Within DFT (r2SCAN), Mg₄NiBi (Immm, No. 71) is found to have a permittivity at 633 nm (ε1) of -5.1 and a permittivity at 633 nm (ε2) of 27.
Within DFT (r2SCAN), B2 YbCd (111) (a half layer of Cd termination above Yb) is found to have a tensile surface stress averaged over directions of 0.5 N/m.
Within DFT (r2SCAN), Mg₃Ga₂S₆ (R3, No. 146) (remark: signs depend on the cell's orientation) is found to have a Pockels coefficient (r11) of -2.20 pm/V, a Pockels coefficient (r13) of 0.67 pm/V, a Pockels coefficient (r51) of 0.52 pm/V, a Pockels coefficient (r33) of -0.44 pm/V, a Pockels coefficient (r41) of 0.13 pm/V and a Pockels coefficient (r22) of -0.09 pm/V.
LaCuZn2 (F-43m) was studied in DFT (r2SCAN) (remark: elastically unstable), where its elastic constant (C11) equals 105 GPa, its elastic constant (C12) equals 54.6 GPa and its elastic constant (C44) equals -11.3 GPa.
Within r2SCAN+rVV10, Ca3LaTe4 (Cmmm) is found to have an interband ε2 (3 eV) of 1.9 and an interband ε2 (5 eV) of 7.1.
Within r2SCAN+rVV10, C₁₆H₁₀HgN₄S₄ (C2, No. 5) is found to have a distance to the next valence band of 0.04 eV.
Within PBEsol + spin-orbit coupling, Ba₂IrCu (R3m, No. 160) is found to have an electron phonon coupling lambda of 0.09, a three lowest branches share of lambda of 40 %, a superconducting temperature of 0.00 K, a superconducting temperature anisotropic of 0.00 K, a Sommerfeld coefficient with phonon enhancement of 3.5 mJ/(K² mol of formula units) and a states of both spins at Fermi level of 0.34 per eV per atom.
Experimentally, Sr2MnWO6 (P21/c) has a highest zone-centre phonon of 830 cm⁻¹ (powder, Raman). Sr₂MnWO₆ (P2₁/c, No. 14) was studied in r2SCAN+U (remark: without LO-TO splitting), where its highest zone-center phonon equals 814 cm⁻¹.
Ca₂UN₃ (Immm, No. 71) was studied in hybrid DFT (HSE06), where its computed least direct gap equals 2.51 eV.
Within DFT (r2SCAN), ErAgW₂O₈ (C2/m, No. 12) is found to have a highest polar longitudinal frequency of 962 cm-1.
TiSn₂S₂Se₄ (C2/m, No. 12) was studied in rVV10, where its formation energy equals -0.58 eV per atom.
Ru(0001) on SiO2(0001) (quartz structure) was studied in r2SCAN+rVV10, where its spacing equals 3.38 Å.
Cs₄CdNi₃F₁₂ (R-3m, No. 166) was studied in r2SCAN+U, where its rms displacement along one axis at 298 K (Cs) equals 0.117 Å, its rms displacement along one axis at 298 K (Cd) equals 0.084 Å, its rms displacement along one axis at 298 K (Ni) equals 0.088 Å and its rms displacement along one axis at 298 K (F) equals 0.118 Å.
Measurements on MgSiO3 (Pbcn) find a density of 3.101 g/cm³ (protoenstatite, 298 K, X-ray diffraction). Within DFT (r2SCAN), magnesium metasilicate (Pbcn, No. 60) is found to have an energy above hull of 6 meV/atom, a cohesive energy of 6.04 eV/atom and a density of 3.10 g/cm³.
YZnGe₂ (I4/mmm, No. 139) was studied in DFT (r2SCAN), where its permittivity at 633 nm (ε1) equals -0.62 and its permittivity at 633 nm (ε2) equals 14.
Sr₃Au₄Zn₂ (C2/m, No. 12) was studied in DFT (r2SCAN), where its elastic constant (C44) equals 22.7 GPa, its elastic constant (C55) equals 22.0 GPa, its elastic constant (C66) equals 25.3 GPa, its elastic constant (C15) equals -1.3 GPa, its elastic constant (C25) equals -9.3 GPa and its elastic constant (C35) equals -8.8 GPa.